Computed values

According to HSE06 hybrid DFT, PbMgZnSe3 (space group P3m1) has a mean atomic volume of 28.9 Å3/atom.
At the r2SCAN meta-GGA level, Co7Gd2B3 (space group P6/mmm) shows a mean atomic volume of 11.6 Å3/atom.
At the TM level, AlGa3N2As2 (space group Fmm2) shows a mean atomic volume of 16.2 Å3/atom.
At the DFT (PBEsol) level, Co7Ti5 (space group P-3m1) shows a mean atomic volume of 12.2 Å3/atom.
At the r²SCAN+U level, TlFeC2O6 (space group R-3) shows a mean atomic volume of 13.0 Å3/atom.
At the r2SCAN meta-GGA level, Ga2MgGeN4 (space group I-42m) shows a mean atomic volume of 11.5 Å3/atom.
According to r2SCAN meta-GGA, WIn2CuO4 (space group P2/m) has a mean atomic volume of 14.6 Å3/atom.
At the HSE06 hybrid DFT level, ZnAu2Sr2Si5 (space group Amm2) (-1% uniaxial strain parallel to [100]) shows a mean atomic volume of 19.7 Å3/atom.
According to HSE06 hybrid DFT, BiAl2SbTe4 (space group P2/m) (under 3 GPa pressure) has a mean atomic volume of 26.2 Å3/atom.
At the r2SCAN meta-GGA level, Sr5PbSe6 (space group P-31m) shows a mean atomic volume of 31.1 Å3/atom.
At the DFT (PBEsol) level, InSr2BaO (space group P4/mmm) shows a mean atomic volume of 28.7 Å3/atom.
At the r2SCAN meta-GGA level, Sr(OH)Cl (strontium hydroxide chloride) (space group P63mc) shows a mean atomic volume of 18.6 Å3/atom.
According to r2SCAN meta-GGA, Zn3Ti2Si (space group P4/mmm) has a mean atomic volume of 14.5 Å3/atom.
According to vdW-DF2, marcasite-type osmium diphosphide (space group Pnnm) has a mean atomic volume of 16.3 Å3/atom. As measured, OsP2 (Pnnm) has a volume of 14.64 Å³/atom (diffraction).
At the r2SCAN meta-GGA level, BaMg5Pd2 (space group Immm) shows a mean atomic volume of 23.9 Å3/atom.
At the r²SCAN+rVV10 level, NaCl-type strontia shows a mean atomic volume of 17.0 Å3/atom. Experiment gives it a volume of 17.19 Å³/atom (298 K, diffraction).
At the r²SCAN+rVV10 level, Zn3BeTe4 (space group P-43m) shows a mean atomic volume of 26.7 Å3/atom.
At the r²SCAN+rVV10 level, RaSbO2Cl (space group Cmcm) shows a mean atomic volume of 21.9 Å3/atom.
At the r²SCAN+U level, MnW3(PO4)6 (space group R3) shows a mean atomic volume of 13.8 Å3/atom.
According to r²SCAN+U, orthorhombic gadolinium ferrite has a mean atomic volume of 11.5 Å3/atom. When it is measured, the volume is 11.50 Å³/atom (diffraction).
According to r²SCANh, ZnTe (zinc telluride) has a mean atomic volume of 28.6 Å3/atom. In the lab, it shows a volume of 28.22 Å³/atom (diffraction).
At the r2SCAN meta-GGA level, ScCsS2 (space group P63/mmc) (under 3 GPa pressure) shows a mean atomic volume of 24.5 Å3/atom.
According to r2SCAN meta-GGA, Co2CuGe2 (space group Pmma) has a mean atomic volume of 12.6 Å3/atom.
According to r2SCAN meta-GGA, Pt3Ta (space group P4/mmm) (spin polarization neglected) has a mean atomic volume of 15.6 Å3/atom. In the lab, Pt3Ta (Pmmn) shows a volume of 15.39 Å³/atom (diffraction).